{"formula": "orthorhombic Ba(OH)I(100)", "sg": "Pnma, #62", "case": "H-terminated, with Ba beneath, from the bulk band edges", "xc": "r²SCAN+rVV10", "E_vac − E_CBM [eV]": 0.47}
{"formula": "triclinic Au4MoTe4", "sg": "P1, #1", "xc": "r²SCAN+rVV10", "E_form [eV atom⁻¹]": -0.05}
{"formula": "AgSn2As3", "sg": "Cc", "xc": "r²SCAN+rVV10", "E_form [eV atom⁻¹]": -0.03}
{"formula": "rhombohedral Gd2GeAt2", "sg": "R-3m, #166", "xc": "r²SCAN+rVV10 shifted to the HSE06 gap", "long-wavelength refractive index": 3.46, "ε∞": 12.0, "real part of the complex refractive index at 589 nm": 2.76, "birefringence Δn at long wavelengths": 0.758, "optical anisotropy Δn (589 nm)": 1.304, "E_onset (direct absorption, α = 1/μm) [eV]": 0.82}
{"formula": "CuGe2Sb2", "sg": "P4/mmm", "xc": "r²SCAN+rVV10", "average volume per atom [A^3/atom]": 21.6}
{"formula": "yavapaiite-type BaGe(PO4)2", "xc": "r²SCAN0", "average volume per atom [A^3/atom]": 12.9, "experimental value": "volume 12.95 Å³/atom (293 K, diffraction)"}
{"formula": "NaInS2(10-14) (R-3m) on a CaO(100) (Fm-3m) substrate", "xc": "r²SCAN+rVV10 with HSE06 band edges", "VBO (NaInS2 relative to CaO) [eV]": 0.378, "CBO (NaInS2 relative to CaO) [eV]": -2.13}
{"formula": "monoclinic Na2TlInCl4", "sg": "P2/m, #10", "case": "fixed Na2TlInBr4 cell", "xc": "HSE06+BSE", "binding energy Eb of the lowest-energy direct exciton [eV]": 1.091, "first bright exciton energy EX [eV]": 3.033, "n_BSE(589 nm)": 2.120}